DFT results

Formula, Space group, System, Method, Remark, Highest zone-center phonon [cm-1], measured
tetragonal Ga4Pb, "I4/m, no. 87", cell parameters taken from Al4Pb, r²SCAN, without LO-TO splitting, 154, -
tetragonal As2BaMg2, "I4/mmm, no. 139", -, PBEsol, without LO-TO splitting, 303, -
Cu2GeS2Se, Imm2, +1% biaxial strain in the (001) plane, MACE-MPA-0 (machine-learned potential), without LO-TO splitting, 322, -
tetragonal Ba4BiPSe, "I4mm, no. 107", -, MACE-MPA-0 (machine-learned potential), without LO-TO splitting, 197, -
monoclinic O8Si3Ti, "C2/m, no. 12", -, PBEsol, without LO-TO splitting, 883, -
cubic In2LiRu, "Fm-3m, no. 225", -, r²SCAN, without LO-TO splitting, 340, -
tetragonal HfPt2, "I4/mmm, no. 139", -, PBEsol, without LO-TO splitting, 153, -
tetragonal Au2O4Pd, "P4/ncc, no. 130", -, r²SCAN, without LO-TO splitting, 639, -
tetragonal FeInRh2, "P4/mmm, no. 123", -, PBEsol, without LO-TO splitting, 226, -
RbMg4P2Sb, P4/mmm, -, r²SCAN, without LO-TO splitting, 335, -
Cd5Cu, P-3m1, -, PET-MAD-S 1.6 (machine-learned potential), without LO-TO splitting, 183, -
Rb2LiAlF6, P-3m1, -3% biaxial strain in the (11-20) plane, PET-MAD-S 1.6 (machine-learned potential), without LO-TO splitting, 764, -
tetragonal AgAuCa2, "P4/mmm, no. 123", -, r²SCAN, without LO-TO splitting, 197, -
orthorhombic MnPd7, "Cmmm, no. 65", -, PET-OMat-S (machine-learned potential), without LO-TO splitting, 206, -
Ca4(CN2)N2, Pnma, -, r²SCAN, without LO-TO splitting, 2050, "highest zone-centre phonon = 1986 cm⁻¹ (powder, IR absorption)"
monoclinic KNiAl2(PO4)3·2H2O, "C2/c, no. 15", -, r2SCAN+U, without LO-TO splitting, 3557, -